Computed values

1. La3TiBi5 (P63/mcm, hexagonal): r2SCAN+rVV10 density 9.43 g/cm³, energy above competing phases -19 meV/atom, cohesive energy 4.34 eV/atom, states at Fermi level 0.33 per eV per atom
2. CuMgPtO4 (Imma, orthorhombic): r2SCAN+U quadrupole coupling size (Mg) 4.13 MHz, highest NQR line (Mg) 1.23 MHz
3. ScHf3C2Se2 (P3m1, trigonal): DFT (r2SCAN) permittivity at 633 nm (ε1) 2.4, permittivity at 633 nm (ε2) 11
4. Pd2Ge (P4/nmm, tetragonal): DFT (r2SCAN) lattice constant a 3.808 Å, lattice constant c 6.418 Å, density 10.19 g/cm³, mean distance to the nearest neighbour 2.447 Å, shortest distance from Pd to its first shell of neighbours 2.408 Å, longest distance from Pd to its first shell of neighbours 3.024 Å; vs observed: Pd2Ge (Fe2P type, P-62m): density 10.69 g/cm³ (X-ray density)
5. Ca2CuNiIn4 (Amm2): DFT (r2SCAN) lowest optical phonon at the zone centre (negative if imaginary) 73.91 cm⁻¹
6. (010)-oriented SbAlTe3 surface (P21/m, monoclinic), 6.1 Å thin film: DFT-PBEsol surface energy 0.30 J/m²
7. Na2Ca2(CO3)3 (Amm2), at 300 K: DFT (r2SCAN) cubic forces at classical thermal displacements percent of harmonic 14
8. YCu2Sn (P63/mmc, hexagonal): DFT (r2SCAN) (remark: metallic, and in good metals electrons carry most of the heat) bulk over shear modulus 2.22, longitudinal sound speed 4.49 km/s, transverse sound speed 2.38 km/s, mean sound speed 2.66 km/s, Debye temperature 299 K, minimum lattice thermal conductivity 0.73 W/(m K)
9. Ag3Sn4 (R-3m, rhombohedral): hybrid DFT (HSE06) lowest optical phonon at the zone centre (negative if imaginary) 39.44 cm⁻¹
10. amorphous B52Al48 oxide: r2SCAN+rVV10 (remark: a learned potential made the glass) density 2.496 g/cm³, Young's modulus 87.173 GPa, mean coordination of the cations 3.792, mean bond length 1.627 Å, formation energy -2.832 eV/atom
11. ordered Hf0.5Ti0.5Zr2Si2 (P4/m, tetragonal): hybrid DFT (HSE06) theoretical band gap 0.00 eV
12. K2Mo3O10 (C2/c): hybrid DFT (HSE06) volume 17.1 Å³ per atom; vs observed: volume 16.02 Å³/atom (diffraction)
13. Rb2PbPuBr8 (P2/m): r2SCAN+U electrons per atom (filled shells, Pu 5f) 4.9, band centre from the valence band top (filled shells, Pu 5f) -2.43 eV, electrons per atom (filled shells, Br 4p) 5.4, band centre from the valence band top (filled shells, Br 4p) -1.58 eV
14. BaMnBr5 (C2/c): hybrid DFT (HSE06) theoretical band gap 1.36 eV
15. CaZn7Ni8O16 (R-3m, rhombohedral): r2SCAN+U formation energy -1.50 eV per atom
16. Al3P2Bi (P-4m2, tetragonal): DFT (r2SCAN) lowest optical phonon at the zone centre (negative if imaginary) 35.53 cm⁻¹, mean lattice thermal conductivity at 300 K 15.97 W/(m K), lattice thermal conductivity across the c axis at 300 K 21.17 W/(m K), lattice thermal conductivity along the c axis at 300 K 5.568 W/(m K), mean lattice thermal conductivity at 300 K with a single isotope of each element 15.97 W/(m K)
17. Co3Ge (P4/mmm, tetragonal): DFT (r2SCAN) density 8.97 g/cm³, energy above competing phases 53 meV/atom, cohesive energy 4.51 eV/atom, states at Fermi level 0.58 per eV per atom
18. (100)-oriented MgH2OCl2 surface (Pnma, orthorhombic), 13.2 Å thin film: hybrid DFT (HSE06) distance between the film's outermost nuclei 13.29 Å, shortest distance between two atoms 0.959 Å
19. Hf3Zr3TiN8 (R-3m, rhombohedral): DFT (r2SCAN) elastic constant (C11) 480 GPa, elastic constant (C12) 130 GPa, elastic constant (C13) 148 GPa, elastic constant (C33) 454 GPa, elastic constant (C44) 191 GPa, elastic constant (C14) -26.1 GPa
20. ordered In0.25Al0.75Sb (P-43m, cubic): r2SCAN+rVV10 lattice thermal conductivity along a at 300 K by the Boltzmann equation in r2SCAN 20.96 W/(m K), lattice thermal conductivity along b at 300 K by the Boltzmann equation in r2SCAN 20.96 W/(m K), lattice thermal conductivity along c at 300 K by the Boltzmann equation in r2SCAN 20.96 W/(m K), free path beyond which half of the heat is carried at 300 K by the Boltzmann equation in r2SCAN 299.5 nm, mean lattice thermal conductivity with one isotope of each element at 300 K by the Boltzmann equation in r2SCAN 21.22 W/(m K), share of the heat-carrying phonons' scattering that is by four-phonon collisions at 300 K by the Boltzmann equation in r2SCAN 15.7 %
21. β-Li2SnO3, free carriers (electrons): r2SCAN + spin-orbit coupling Seebeck coefficient at 300 K (doping 1e+18 per cm³) -392 μV/K, Seebeck coefficient at 300 K (doping 1e+19 per cm³) -202 μV/K, Seebeck coefficient at 300 K (doping 1e+20 per cm³) -63 μV/K
22. zincospiroffite (Zn2Te3O8), Te self-interstitial (Te_i), at the chemical potential limit most favorable to the defect: r2SCAN with HSE06 band edges (remark: further charges may be stable) formation energy with Fermi level at valence band top (charge +4) -4.33 eV, formation energy with Fermi level at valence band top (charge +3) -2.15 eV, formation energy with Fermi level at valence band top (charge +2) -1.04 eV, formation energy with Fermi level at valence band top (charge +1) 1.24 eV, formation energy with Fermi level at valence band top (charge 0) 3.42 eV, formation energy with Fermi level at valence band top (charge -1) 6.52 eV
23. InN (11-20) (P63mc)/CsF (100) (Fm-3m) interface: r2SCAN+rVV10 work of separation 0.860 J/m², shortest distance across 2.32 Å, interface dipole 3.18 eV
24. SiO2 (100) (I-42d)/InGaAs2 (100) (P-4m2) [zincblende (110)] interface: r2SCAN+rVV10 shortest distance across 1.85 Å